Xenon
First electron affinity: no stable anion

Scandium
First electron affinity: 17 kJ/mol

Yttrium
First electron affinity: 30 kJ/mol

Titanium
First electron affinity: 7.3 kJ/mol